DFT results

Formula; Space group; Method; Calculated band gap [eV]; observed
MgCaSi; Pnma, no. 62; GGA-PBEsol; 0.0; band gap 0.26 eV (photoemission)